DFT results

K2SiTe3O12 [R-3m] | r2SCAN+SOC | valence-band spin splitting: 0.00 meV | valence-band spin-splitting coefficient α: 0.00 eV Å | conduction-band spin splitting: 0.00 meV | conduction band spin splitting parameter α_c: 0.00 eV Å
orthorhombic SiTe [Pnma, orthorhombic] | HSE06+D3 | theoretical energy band gap: 0.30 eV [experiment: SiTe (amorphous): optical gap 1.24 eV (mobility edge to mobility edge transition, pump-probe reflectivity)]
tetragonal AgZn₂InTe₄ [I4̄2m, tetragonal] | r2SCANh | theoretical E_g (direct): 1.58 eV | theoretical E_g (with SOC): 1.33 eV | D_calc: 5.76 g/cm3 | E_hull (compound itself excluded from the hull): 10 meV per atom
Ag5Al7 [Amm2] | r2SCAN meta-GGA (remark: metallic, and in good metals electrons carry most of the heat) | bulk modulus divided by modulus of rigidity: 3.38 | longitudinal wave speed c_L: 4.75 km/s | v_t: 2.19 km/s | mean sound speed: 2.46 km/s | Debye temperature T_D: 289 K | κ_L,min: 0.79 W m⁻¹ K⁻¹
CaTaB4 [P6/mmm] | r2SCAN meta-GGA | unscreened intraband plasma energy: 4.56 eV | smallest principal Drude plasma energy ħω_p: 3.37 eV | lowest bulk plasmon energy: 19.84 eV | solar absorptance at zero transmittance: 50 % | visible transmittance T_vis at a film thickness of 10 nm: 27 % | hyperbolic window width: 0.00 eV
LaSb2P [Pm] | r2SCAN+rVV10 | solar absorptance at zero transmittance: 45 % | hyperbolic window width: 0.00 eV | mean interband ε″ (800–2500 nm): 36
cubic NaBr(100) deposited on cubic Cu₃NbSe₄(100) | r2SCAN+rVV10 | shortest interatomic distance across the interface: 2.56 Å
rhombohedral YTiBr₆ [R3, rhombohedral] | HSE06+D3(BJ) | magnetic moment per atom: 0.12 μB per atom
tetragonal CdV₂O₄ [I4₁/a, tetragonal] | r2SCAN+U | modulus of rigidity: 49.8 GPa | E-modulus: 136 GPa | ν: 0.37 | D_calc: 5.59 g/cm3 | bulk modulus B: 173 GPa | elastic anisotropy index Aᵁ: 0.84 [experiment: CdV2O4 (Fd-3m): density 5500 kg/m³]
cubic MgIrCuAl [F4̄3m, cubic] | MACE-MPA-0 (machine-learned potential) | volume: 14.2 Å^3/atom
RhIr3ZnB3 [Pmmm] | r2SCAN meta-GGA | volume-normalized absorption cross section of a small nanosphere in water (400–700 nm): 13 μm²/μm³ | volume-normalized absorption cross section of a small nanosphere in water (700–1350 nm): 7.5 μm²/μm³
face-centered cubic Al(111) deposited on TiAl3-type NbGa₃(112), lattice match 3 | r2SCAN+rVV10 | interface separation energy: 2.30 J m-2 | shortest interatomic distance across the interface: 2.73 Å | Φ(Al) − Φ(NbGa₃): -0.266 eV
X2-Y₂SiO₅ | r2SCAN meta-GGA | principal component of the electric field gradient at the silicon site: 1.32 ×10²¹ V/m² | electric field gradient asymmetry η at the silicon nucleus: 0.97
monolayer MoSe₂ stacked on monolayer WTeS | r2SCAN+rVV10 | E_b: 17.6 meV/Å^2 | interlayer spacing: 3.43 Å | interface dipole: -0.0427 eV
Sc2Pd3Ag3 [P63/mmc] | r2SCAN meta-GGA | unscreened intraband plasma energy: 2.62 eV | smallest principal Drude plasma energy ħω_p: 2.48 eV | lowest bulk plasmon energy: 9.52 eV | solar absorptance at zero transmittance: 42 % | visible transmittance T_vis at a film thickness of 10 nm: 17 % | hyperbolic window width: 0.00 eV
monoclinic CoPtCl₆ [C2/c, monoclinic] | r2SCAN+U+rVV10 | hole effective mass along b: 5.3 mₑ | effective mass of holes at 15° to the c-axis: 5.5 mₑ | hole effective mass at 15° from the normal to the bc plane: 7.8 mₑ
orthorhombic K₂AuP [Cmcm, orthorhombic], conduction electrons | r2SCAN+SOC (remark: The undoped crystal's own electrons and holes change the coefficient by 10 μV/K or more up to 10¹⁸ per cm³ at 900 K, and the second set's often at heavier doping and lower temperature too. Those values hang on the gap, and on giving electrons and holes the same relaxation time. r2SCAN usually makes a gap too narrow. HSE06 gives these bands a gap of 1.41 eV) | max. power factor/τ (T = 300 K): 6.5 ×10¹⁰ W/(m K² s) | max. power factor/τ (T = 600 K): 17 ×10¹⁰ W/(m K² s) | max. power factor/τ (T = 900 K): 29 ×10¹⁰ W/(m K² s)
tetragonal (NH₄)₂VO(P₂O₇) [P4bm, tetragonal] | HSE06 hybrid DFT | theoretical energy band gap: 4.35 eV
Mg2HfO4 [C2/m] | MACE-MPA-0+D3(BJ) (machine-learned potential) | formation enthalpy: -3.21 eV/atom
trigonal Ac₂O₃ [P3̄m1, trigonal], pressurized to 8 GPa | HSE06 hybrid DFT | a-axis lattice constant: 4.031 Å | unit-cell parameter c: 6.032 Å | D_calc: 9.820 g/cm3 | mean nearest-neighbour (NN) spacing: 2.487 Å | shortest bond length from O to its first coordination sphere: 2.423 Å | maximum distance from O to its first-shell neighbors: 2.741 Å [experiment: Ac2O3 (hexagonal, P-3m1) at ambient pressure: a = 4.08, c = 6.3 Å, density 9.19 g/cm³ (293 K)]
monoclinic ZnAs₂, p-type conduction | HSE06+SOC | Seebeck coefficient at 300 K and a carrier concentration of 1e+18 cm⁻³: 469 uV/K | Seebeck coefficient at 300 K and a carrier concentration of 1e+19 cm⁻³: 274 uV/K | Seebeck coefficient at 300 K and a carrier concentration of 1e+20 cm⁻³: 101 uV/K | Seebeck coefficient at 300 K and a carrier concentration of 1e+21 cm⁻³: 24 uV/K
cubic FeNbF₆ [Fm3̄m, cubic], ferromagnetic configuration | DFT (PBEsol) | volume: 15.9 Å^3/atom [experiment: FeNbF6 (R-3): volume 14.85 Å³/atom (diffraction)]
hexagonal CsSrCO₃F [P6̄m2, hexagonal] | HSE06+BSE | binding energy of the first direct exciton: 1.929 eV | refractive index at 589 nm including excitonic effects: 1.671
monoclinic HfSnSe₄ [P2/m, monoclinic], lattice parameters set to HfTiSe₄ values | rVV10 | theoretical energy band gap: 0.00 eV
monoclinic NpF₄ [C2/c, monoclinic] | r2SCAN+U | largest magnetic moment from the spin density integrated over an atomic sphere: 2.62 Bohr magnetons | relative energy of the lowest-lying non-altermagnetic spin structure (lowest altermagnet taken as zero): -0.6 meV per magnetic atom
tetragonal Sr₃SiO₅ (101) [I4/mcm, tetragonal], outermost layer a half-occupied layer of O, subsurface O and Sr | r2SCAN meta-GGA | out-of-plane displacement of outer oxygen atoms (positive away from the slab centre): -0.32 Å
tetragonal Ta₉Co₈CuGa₂Ge₇ (001) [I4̄m2, tetragonal], ISPIN = 1 | r2SCAN meta-GGA | E_vac − E_F: 4.23 eV
Ac3Cu2Si4 [C2/m] | r2SCAN meta-GGA | magnetic moment per atom: 0.00 μB per atom
orthorhombic K₄RaCl₆ [Cmcm, orthorhombic] | r2SCAN+rVV10 | E above hull: 34 meV per atom | E_coh per atom: 3.64 eV/atom | D_calc: 2.86 g/cm3 | ΔH_f (incl. SOC): -2.439 eV/atom
α-BeH₂ [Ibam, orthorhombic], p-type conduction | HSE06+SOC | Seebeck coefficient at 300 K and a carrier concentration of 1e+18 cm⁻³: 655 uV/K | Seebeck coefficient at 300 K and a carrier concentration of 1e+19 cm⁻³: 458 uV/K | Seebeck coefficient at 300 K and a carrier concentration of 1e+20 cm⁻³: 268 uV/K | Seebeck coefficient at 300 K and a carrier concentration of 1e+21 cm⁻³: 106 uV/K
double perovskite Ba₂LuNbO₆ | r2SCAN meta-GGA | theoretical energy band gap: 3.47 eV
wolframite-type ScNbO4 [P2/c], at 300 K | r2SCAN meta-GGA | 100 × F_cubic/F_harmonic at classical thermal displacements: 15 | 4ph percentage of the scattering rate of heat-carrying modes: 4 | percentage of κ_lat carried by phonon coherences: 6